We ran PBEsol on wurtz-stannite AgCd₂GaS₄ (-4.5% biaxial strain in the (001) plane) and found that its volume is 21.7 Å³ per atom. Measurements on unstrained AgCd2GaS4 (Pmn21) find a volume of 23.30 Å³/atom (293 K, diffraction).
When Mg2PbHg3Se3Te3 (space group Cm) is calculated with HISS, the volume is 32.0 Å³ per atom.
We ran GFN1-xTB (tight binding) on BeAg₂IBr₃ (space group #8) and found that its volume is 32.1 Å³ per atom.
When Ca₂IrO₄ (space group #139) is calculated with LDA, the volume is 12.3 Å³ per atom. Experiment gives Ca2IrO4 (P-62m) a volume of 11.70 Å³/atom (diffraction).